Computed values

Crystal, Symmetry, System, Method, Remark, Result, measured
NbCs5O4F2, Amm2, -, HSE06 hybrid DFT, -, calculated direct gap Eg^dir 5.20 eV; calculated Eg^SOC 5.20 eV, -
V4O5F7, P1, -, HSE06 hybrid DFT, -, calculated direct gap Eg^dir 2.64 eV, -
wulfenite (MoPbO4), -, at the r2SCAN geometry, CAM-B3LYP, -, calculated direct gap Eg^dir 6.78 eV, -
CuCoHfS4, Imma, -, HSE06 hybrid DFT, -, calculated direct gap Eg^dir 1.13 eV; calculated Eg^SOC 1.10 eV; calculated Eg^dir (with SOC) 1.12 eV, -
MoMgF6, R-3, -, HSE06 hybrid DFT, -, calculated direct gap Eg^dir 2.37 eV, -
FeMnSrP2, I-4m2, -, HSE06 hybrid DFT, -, calculated direct gap Eg^dir 0.60 eV, -
Hg4TeS3, Pmn21, -, HSE06+D3, -, calculated direct gap Eg^dir 0.34 eV; calculated Eg^SOC 0.27 eV; mass per unit volume 7.93 g cm⁻³; E_compound − E_competing phases 22 meV/atom, -
Sn2InK2Cl7, Imm2, -, r2SCAN+rVV10, -, calculated direct gap Eg^dir 2.43 eV; calculated Eg^SOC 2.31 eV, -
SnMgTl2Te4, C2/c, -, r2SCAN+rVV10, -, calculated direct gap Eg^dir 0.40 eV, -
TiTeO4, Pnna, -, r2SCANh, -, calculated direct gap Eg^dir 3.79 eV; mass per unit volume 5.01 g cm⁻³, -
Tl2O, R-3m, -, HSE06 hybrid DFT, -, calculated direct gap Eg^dir 1.13 eV, -
TbTlSe2, R-3m, -, HSE06 hybrid DFT, 4f levels left out, calculated direct gap Eg^dir 2.52 eV; calculated Eg^SOC 1.68 eV; calculated Eg^dir (with SOC) 2.35 eV, -
Fe2RbS3, Cmcm, -, HSE06 hybrid DFT, -, calculated direct gap Eg^dir 2.48 eV, -
ZnSeO4, Pnma, -, HSE06 hybrid DFT, -, calculated direct gap Eg^dir 4.53 eV; calculated Eg^SOC 4.50 eV, -
Cs2GeSe4, C2/m, -, HSE06 hybrid DFT, -, calculated direct gap Eg^dir 2.66 eV; calculated Eg^SOC 2.54 eV, -
SrTlTeBr, R3m, -, HSE06 hybrid DFT, -, calculated direct gap Eg^dir 2.71 eV; calculated Eg^SOC 2.42 eV; calculated Eg^dir (with SOC) 2.45 eV, -
CeLi4O4, Cmcm, -, HSE06 hybrid DFT, -, calculated direct gap Eg^dir 3.70 eV; calculated Eg^SOC 3.62 eV; calculated Eg^dir (with SOC) 3.62 eV, -
BaLi2S2, I4/mmm, -, HSE06 hybrid DFT, -, calculated direct gap Eg^dir 2.93 eV, -
Ca3Zn3Te2O12, Ia-3d, -, HSE06 hybrid DFT, -, calculated direct gap Eg^dir 4.30 eV; mass per unit volume 5.07 g cm⁻³; E_compound − E_competing phases -53 meV/atom, -
C15H12N4, P-1, -, HSE06 hybrid DFT, -, calculated direct gap Eg^dir 4.52 eV; calculated Eg^SOC 4.49 eV, -
Cs2LiLaB2O6, Pbcm, -, r2SCAN meta-GGA, -, calculated direct gap Eg^dir 4.99 eV, -
VAg3Se4, P-43m, -, r2SCAN+rVV10, -, calculated direct gap Eg^dir 0.99 eV, -
Sr2MgMoO6, I4/m, -, r2SCAN meta-GGA, -, calculated direct gap Eg^dir 2.58 eV, "band gap 2.7 eV (powder, diffuse reflectance)"
Mn3Li2GeO8, C2/m, -, r2SCAN+U, -, calculated direct gap Eg^dir 1.23 eV, -